## MgWO4 (I4_1/a)
r2SCAN results
minimum optical phonon frequency ω_min at the Γ point (imaginary modes negative): 84.48 cm⁻¹
direction-averaged optical dielectric constant: 3.993
long-wavelength refractive index n∞ averaged over polarisation directions: 1.998
Δn (ne − no): 0.009
measured: MgWO4 (P2/c): refractive index 2.016 (at 1064 nm, middle principal value, prisms)

## La3TeS2 (P-3m1)
HSE06 results
minimum optical phonon frequency ω_min at the Γ point (imaginary modes negative): 83.11 cm⁻¹

## La2Ba2S3OCl2 (Pm)
PBEsol results
minimum optical phonon frequency ω_min at the Γ point (imaginary modes negative): -83.40 cm⁻¹
direction-averaged optical dielectric constant: 4.143
long-wavelength refractive index n∞ averaged over polarisation directions: 2.035

## La2Sb2Te3 (R-3m)
LDA results
minimum optical phonon frequency ω_min at the Γ point (imaginary modes negative): 29.85 cm⁻¹

## SrZn2F6 (P-31m), +2% uniaxial strain along [1-100]
PBEsol results
minimum optical phonon frequency ω_min at the Γ point (imaginary modes negative): 92.51 cm⁻¹
direction-averaged optical dielectric constant: 2.320
long-wavelength refractive index n∞ averaged over polarisation directions: 1.523

## Ag2CuGeS4 (I-4)
SevenNet-l3i5 (machine-learned potential) results
minimum optical phonon frequency ω_min at the Γ point (imaginary modes negative): 28.85 cm⁻¹

## Ir2Zn3 (P-3m1)
BEEF-vdW results
minimum optical phonon frequency ω_min at the Γ point (imaginary modes negative): 76.35 cm⁻¹

## rhombohedral Sb (R-3m), +1% biaxial strain in the (11-20) plane, other dimensions held
SevenNet-l3i5 (machine-learned potential) results
minimum optical phonon frequency ω_min at the Γ point (imaginary modes negative): 93.92 cm⁻¹